Formula; Space group; Case; Method; Remark; Result; experimental value
KAs4O6I; No. 191; -; r2SCAN+rVV10; -; ΔEf -1.40 eV atom⁻¹; -
barium titanium iridium oxide BaTiIrO6; No. 149; -; r²SCAN; -; mean combined spin moment of each Ir atom and the polarization it induces 2.88 μ_B; -
Cd2GeTe4; No. 82; -; r²SCAN; -; electronic contribution to the dielectric constant from r2SCAN 9.74; -
thallium palladium telluride TlPdTe; No. 12; -; HSE06; -; bandgap calculated with spin–orbit coupling (SOC) 0.00 eV; -
TlAuI2Br6; P-1; -; r2SCAN+rVV10; -; "energy above the hull (EAH) 46 meV per atom; atomisation energy per atom 2.07 eV atom⁻¹; density 5.31 g/cm^3; spin-orbit-corrected formation energy per atom -0.256 eV atom⁻¹"; -
lead tin telluride Pb3SnTe4; No. 166; -; PET-OMAD-S (machine-learned potential); -; lowest Γ-point phonon frequency excluding acoustic modes (imaginary reported as negative) 38.96 cm-1; -
molybdenum nitride Mo3N2; No. 194; -; r²SCAN; -; mean atomic volume 11.2 Å³ per atom; -
spinel CdIn2O4; Fd-3m; -; r²SCAN; -; net magnetization 0.00 μ_B/atom; -
manganese tin germanide Mn3SnGe2; No. 191; lead on the tin site (Pb_Sn), 1 in 6; LDA; doubtful: it includes the strain energy of another functional's geometry; energy of substitution 0.79 eV; -
Sb2Se; No. 164; -; r2SCAN+rVV10; -; "elastic shear modulus 22 GPa; elastic modulus (E) 55 GPa"; -
RbLuZnS3; Cmcm; -; HSE06; -; "computed minimum direct band gap 3.79 eV; bandgap calculated with spin–orbit coupling (SOC) 3.67 eV"; -
Pr4Mg7Ge6; C2/m; -; r²SCAN; -; "elastic shear modulus 46.5 GPa; elastic modulus (E) 112 GPa; Poisson ratio 0.21; density 4.92 g/cm^3; bulk modulus B 63.3 GPa; universal elastic anisotropy index 0.18"; -
LaMgPH2; No. 99; -; r²SCAN; -; "NN Mg–H separation 2.06 angstrom; NN Mg–P separation 2.53 angstrom; NN La–H separation 2.58 angstrom"; -
yttrium bismuth nickel oxide YBi2NiO6; No. 146; -; r2SCAN+U; -; mean atomic volume 13.9 Å³ per atom; -
rubidium lithium lead chloride RbLiPbCl6; No. 149; -; r2SCAN+rVV10; -; "asymmetry parameter of the electric field gradient at Pb 0.00; Cl-site Vzz 18.4 ×10²¹ V/m²; asymmetry parameter of the electric field gradient at Cl 0.17; magnitude of the Cl quadrupole coupling constant 36.3 MHz; highest ν_NQR(Cl) 18.3 MHz"; -
AgGaAl4S8; P-42m; at 600 K; r²SCAN; -; "median mean free path Λ of thermal energy carriers 5.7 nm; median vg of heat-carrying phonons 2.1 km/s; median lifetime of heat-carrying phonons 2.8 ps"; -
lanthanum gold aluminum silicide LaAu2Al4Si; No. 129; -; r²SCAN; -; "average Bader charge of La 1.52 e; average Bader charge of Au -3.29 e; average Bader charge of Al 1.75 e; average Bader charge of Si -1.93 e"; -
VCo3 intermetallic; No. 194; -; r2SCAN+D4; -; ΔEf -0.05 eV atom⁻¹; -
TiW5 intermetallic; No. 65; (001) face, terminated by 3 W over TiW2; r²SCAN; -; electron work function 4.88 eV; -
Sr2YNbO6; Fm-3m; -; r²SCAN; -; computed minimum direct band gap 3.55 eV; Sr2YNbO6 (P21/c): band gap 3.9 eV (powder, diffuse reflectance)
Ti2Ta2Pt intermetallic; No. 139; -; r²SCAN; -; mean atomic volume 16.7 Å³ per atom; -
MgZn2Ga2; I4/mmm; -; r²SCAN; -; density of states at the Fermi level 0.23 per eV per atom; -
BiMn2O5; Pbam; -; LAK; -; "elastic constant C33 273 GPa; elastic constant C44 80.0 GPa; elastic constant C66 69.4 GPa"; -
palladium platinum antimonide Pd2Pt5Sb; No. 55; -; r²SCAN; -; "reflectivity at 450 nm 59 %; reflectivity at 550 nm 63 %; reflectivity at 633 nm 66 %; reflectivity at 650 nm 66 %"; -